DFT results

Ba2Al6S11 [P1] by HSEsol → volume 23 Å3/atom
CH3B3O3 [I212121] by PBE → volumetric mass density 0.79 g/cm3, decomposition energy (negative if stable) 75 meV per atom, cohesive energy 5.50 eV atom⁻¹
V4FeOsSi2 [Pm] by r2SCAN → formation energy from the elements -0.5 eV atom⁻¹
ScSn3F9 [R-3] by r²SCAN+rVV10 → volumetric mass density 4.35 g/cm3, decomposition energy (negative if stable) 13 meV per atom, cohesive energy 4.73 eV atom⁻¹
KPd3Bi2Te2 [P-3m1] by r²SCAN+rVV10 → volumetric mass density 8.30 g/cm3, decomposition energy (negative if stable) 14 meV per atom, cohesive energy 3.56 eV atom⁻¹, Fermi-level density of states 0.27 per eV per atom
Mn2WSi [Fm-3m] by PBE → B0 276 GPa
rock-salt NaCl by r2SCAN → directionally averaged hole effective mass (harmonic mean) 1.328 m₀
NaNi2TeO6 [Ama2] by r²SCAN+rVV10 → formation energy from the elements -1.3 eV atom⁻¹
RbDyO2 [R-3m] by r2SCAN (remark: 4f levels left out) → calculated band-gap energy 4.1 eV
KCuP [P63/mmc] by r²SCAN+rVV10 → formation energy from the elements -0.3 eV atom⁻¹
LuNbN2F2 [P-4m2] by PBE → volumetric mass density 7.630 g/cm3, mean distance to the closest neighbouring atom 2.053 Å, lattice parameter a 3.629 Å, unit-cell edge length c 5.518 Å, average Nb-site bond length (4 nearest neighbors) 2.044 Å
HfSe3 [P21/m], temperature: 300 by Boltzmann equation in PET-MAD, on a structure that the potential relaxed and DFT didn't → orientationally averaged κph at T = 300 K from the BTE with MLIP force constants 3.60 W/m·K, κph at 300 K along the most thermally conductive direction, from the BTE using a machine learning potential (MLP) 7.13 W/m·K, LTC in the most thermally resistive direction at 300 K from the phonon Boltzmann equation with MLIP force constants 0.33 W/m·K, highest-to-lowest directional ratio of lattice thermal conductivity κl at 300 K obtained by solving the BTE with a machine learning potential (MLP) 21.56, average isotopically pure lattice thermal conductivity at 300 K (BTE, machine-learning potential) 3.63 W/m·K, average fractional linewidth Γ/ω at T = 300 K from the phonon BTE with an ML potential 3.0 %
BS2 [Cm] by r2SCAN → volumetric mass density 1.82 g/cm3, decomposition energy (negative if stable) 28 meV per atom, cohesive energy 4.46 eV atom⁻¹ [experimental value: BS2 (phase not stated): density 1.55 g/cm³ (298 K)]
PdAsS [P213] by LDA → formation energy from the elements -0.5 eV atom⁻¹
LiBePS4 [P-42c] by HSE06 → calculated lowest direct bandgap 3.61 eV
ZrC2 [P6/mmm] by PBEsol → density of states within about 0.2 eV of the Fermi energy 0.290 states/eV per atom, Fermi velocity averaged over the Fermi surface 8.583 10⁵ m/s, Drude plasma energy ħω_p averaged over directions 8.360 eV, unscreened plasma energy in the basal plane 8.802 eV, bulk resistivity × MFP, directional mean 6.705 10⁻¹⁶ Ω m², ρ0λ within the basal plane 6.163 10⁻¹⁶ Ω m²
LiRhGa2 [Fm-3m] by r2SCAN → spin polarization of the current (negative for minority spin) 0.0 %
Zr2PtZn [Fm-3m] by r2SCAN → volume 19 Å3/atom
HfTiS2Se2 [P2/m], sheet, number of layers: 2 by r²SCAN+D3(BJ) → cleaving energy 0.4 J/m^2
Cs3Sb [P63/mmc] by PBEsol (remark: doubtful: the gap is so narrow that the bands may be crossed or inverted) → calculated min. direct gap 0.313 eV [experimental value: Cs3Sb (alloy, Fd-3m): band gap 1.6 eV (300 K)]
Li2Lu2ON2 [R-3m] by r2SCAN → volumetric mass density 8.46 g/cm3, decomposition energy (negative if stable) 112 meV per atom, cohesive energy 5.38 eV atom⁻¹
MgIr2 [P63/mmc] by PBEsol with the coupling to phonons → electronic heat capacity coefficient γel 8.63 mJ/(mol K²)
Si2H6ICl [Cm] by r²SCAN+D4 → volumetric mass density 2.04 g/cm3, decomposition energy (negative if stable) 4 meV per atom
niobium-doped WSe2 with a dopant concentration of 10^20.7 cm⁻³, annealed at 500 °C after growth at 500 °C, an anion share of 0.6 and a hydrogen partial pressure of 10^0 bar by VASP (PBEsol with hybrid band edges) → log10 of the hole concentration in cm⁻³ 20.70, solid solubility as log10(atoms/cm³) 21.35, supersaturation expressed as a chemical potential difference -0.112 eV